Calculated properties

Q: What does PBE give for InAu2Sb (P-6m2)?
A: The atomic volume is 24 Å³/atom.

Task: estimate the PET-OMAD-S (machine-learned potential) result for ordered AlSb0.25As0.75 (#215).
Answer: speed of sound (longitudinal, polycrystalline) 5.273 km/s, polycrystalline transverse sound velocity 2.969 km/s and Debye temperature from elastic constants 339.1 K

Q: What does r2SCAN give for SrZn5 (P6/mmm)?
A: The atomic volume is 18 Å³/atom.
Experiment gives SrZn5 (Pnma) a volume of 19.59 Å³/atom (diffraction).

Q: What does r2SCAN+rVV10 give for AgTe (P21/c)?
A: The formation enthalpy is 0.0 eV/atom.